{"compound": "GeSiS4", "space_group": "I-4", "method": "HSE", "atomic volume [Å^3/atom]": 23.4}
{"compound": "AlSeCl", "space_group": "Pmmn, no. 59", "system": "at 0.5 GPa", "method": "rev-vdW-DF2", "atomic volume [Å^3/atom]": 21.3}
{"compound": "RbCdAuS2", "space_group": "Pcca, no. 54", "expt.": "volume 27.03 Å³/atom (diffraction)", "method": "r²SCAN+rVV10", "atomic volume [Å^3/atom]": 26.6}
{"compound": "NaTlO2", "space_group": "R-3m, no. 166", "system": "no spin", "method": "r²SCAN+U", "atomic volume [Å^3/atom]": 13.4}